[r²SCAN] HfPt2Ag in P4/mmm: volume = 17.0 Å³/atom
[PET-MAD-S 1.6 (machine-learned potential)] rhombohedral GaAlB3N5 in R3m, no. 160, at 10 GPa: volume = 7.6 Å³/atom
[HSE] cubic CsRbTe in F-43m, no. 216: volume = 56.3 Å³/atom
[r²SCAN] orthorhombic Sc2Zn in Cmcm, no. 63: volume = 20.5 Å³/atom
[HSE] rhombohedral CdAlAsS in R3m, no. 160: volume = 23.9 Å³/atom
[HSE06+D3] β-KrF2 in P42/mnm: volume = 21.1 Å³/atom
[HSE12s] orthorhombic Ir5Pt in Cmmm, no. 65: volume = 14.1 Å³/atom
[HISS] trigonal BaIrRhO6 in P312, no. 149: volume = 14.6 Å³/atom
[LDA+U] zinc-blende ZnS in F-43m, no. 216, -1% biaxial strain in the (110) plane: volume = 17.5 Å³/atom; vs experiment: unstrained ZnS (F-43m): volume 19.84 Å³/atom (diffraction)
[r²SCAN] orthorhombic Y2Fe3Ir2B4 in Fmmm, no. 69: volume = 12.4 Å³/atom
[HSE] SrAg5 in F-43m: volume = 21.6 Å³/atom; vs experiment: SrAg5 (P6/mmm): volume 21.47 Å³/atom (diffraction)
[r²SCAN] monoclinic NaPHSe3 in C2/m, no. 12: volume = 23.1 Å³/atom